r2SCAN+rVV10 run on BaSm2Te4 (space group Pnma, orthorhombic) finished: cell volume per atom = 36.5 A^3/atom [lab value: volume 36.07 Å³/atom (diffraction)]